First-principles data

evGW0 predicts that NaBr<sub>2</sub>ClO<sub>2</sub> in C2 has a calculated E<sub>gap</sub> of 3.84 eV.
Measurements on ZrSi (phase not stated) find a linear thermal expansion coefficient of 8.3 10⁻⁶/K. DFT (PBEsol) gives ZrSi in Fm-3m a full-QHA α<sub>V</sub>/3 at 300 K (PBEsol) of 7.0 ppm/°C and a fraction of the positive thermal expansion canceled by negative-Grüneisen modes at 300 K (PBEsol) of 0.0 %.
PET-OMAD-S+D3(BJ) (machine-learned potential) gives a 2D form of Hf<sub>2</sub>S<sub>3</sub>Se in Cm (1 monolayer) a cleavage energy E<sub>cl</sub> of 0.66 J/m².
PET-OMAD-S+D3(BJ) (machine-learned potential) gives a sheet of CdZnCl2Br2 in Cm (1 layer) a cleavage energy E<sub>cl</sub> of 0.30 J/m².
GFN1-xTB (tight binding) gives In3P2As in Cm (-3% biaxial strain in the (001) plane) an elastic strain energy of 14.95 meV per atom and a mean in-plane stress (negative in compression) of -2.924 GPa.
r2SCAN+rVV10 predicts that BeBrF in P2<sub>1</sub>/c has a calculated density of 2.93 g/cm3, a formation energy ΔE<sub>cp</sub> relative to the most competing phases of 22 meV per atom and a cohesive energy per atom of 4.39 eV atom⁻¹.
DFT (r2SCAN) gives CsK3HgS2 in P3m1 a ΔH<sub>f</sub> of -1.01 eV atom⁻¹.
the study of a defect (r2SCAN+rVV10, against HSE06's band edges) predicts that interstitial H in KBeSb in P63/mmc has a defect formation energy (DFE) with E<sub>F</sub> at the center of the band gap, under defect-favoring growth conditions of 0.88 eV.
DFT (r2SCAN) gives Co<sub>4</sub>Mn<sub>2</sub>NbTi in R-3m a highest magnetic moment on any atom of 3.46 Bohr magnetons, a saturation magnetic polarisation J<sub>s</sub> of 1.25 T, a magnitude of the spin polarization at the Fermi level of 85 % and an energy change from FM to the most stable non-FM ordering of 38 meV per magnetic atom.
r2SCAN+U predicts that trirutile CrZnLiF<sub>6</sub> in P4<sub>2</sub>nm has a calculated density of 4.06 g/cm3 and a formation energy ΔE<sub>cp</sub> relative to the most competing phases of -16 meV per atom.
perturbation theory for the Raman spectrum (r2SCAN, on rev-vdW-DF2's modes) gives beta-PtO2 in Pnnm a Raman efficiency of the most intense line above 50 cm⁻¹ of 14295.2 10⁻⁹ per cm and steradian, a total Raman dS/dΩ (non-LO modes with ω > 50 cm⁻¹) of 22433.8 10⁻⁹ per cm and steradian and an integrated intensity of the dominant Raman line normalised to the sum over all lines above 50 cm⁻¹ (LO lines excluded) of 64 %.
GW (G0W0 from PBE) gives MgNaKF<sub>4</sub> in I4mm (biaxial ε<sub>∥</sub> = -3.6%, (001) plane) a calculated E<sub>g</sub> (direct) of 10.57 eV.
r2SCAN+rVV10 predicts that orthorhombic CuGeO<sub>3</sub> has a highest magnetic moment on any atom of 0.68 Bohr magnetons, a saturation magnetic polarisation J<sub>s</sub> of 0.00 T and an energy change from FM to the most stable non-FM ordering of -25 meV per magnetic atom.
hybrid DFT (HSE06) gives Ba<sub>2</sub>Si in Fm-3m an optical permittivity ε<sub>opt</sub> of 11.14, a lowest Γ-point optical vibrational wavenumber of 79 cm^-1 and a highest zone-centre phonon wavenumber with the longitudinal-optical (LO) correction of 200 cm^-1.
r2SCAN+rVV10 predicts that Mn<sub>2</sub>SiTe<sub>4</sub> in P-4m2 has a net magnetization of 0.00 μB per atom.
hybrid DFT (HSE06) predicts that TaRbSe<sub>3</sub> in P6<sub>3</sub>mc has a calculated E<sub>gap</sub> of 0.22 eV.
LAK predicts that HfSiC<sub>2</sub> in P-4m2 has a ΔH<sub>f</sub> of -0.08 eV atom⁻¹.
DFT (r2SCAN) gives Y2MgS4 in Cmc21 a volume per atom of 21.7 Å3/atom.
r2SCAN+rVV10, averaged at 300 K predicts that pseudocubic In<sub>2</sub>CdSe<sub>4</sub> has a mean hole effective mass m<sub>h</sub>* of 0.93 m₀.
DFT (PBE) predicts that Zr<sub>4</sub>SiSb<sub>2</sub> in I4/mcm has a volume per atom of 22.5 Å3/atom.
As measured, CrF2 (P21/c) has a volume of 12.96 Å³/atom (diffraction). r2SCAN+U+rVV10 gives CrF<sub>2</sub> in P2<sub>1</sub>/c a volume per atom of 12.8 Å3/atom.
r2SCAN+rVV10 gives Si2(CN2)N2 in Aea2 a calculated E<sub>P</sub> at the smallest direct gap of 0.00 eV.
hybrid DFT (HSE06) gives BaReO3 in Pm-3m a volume per atom of 13.1 Å3/atom.
DFT (r2SCAN) gives IrCaSi<sub>3</sub> in I4mm a volume per atom of 17.3 Å3/atom.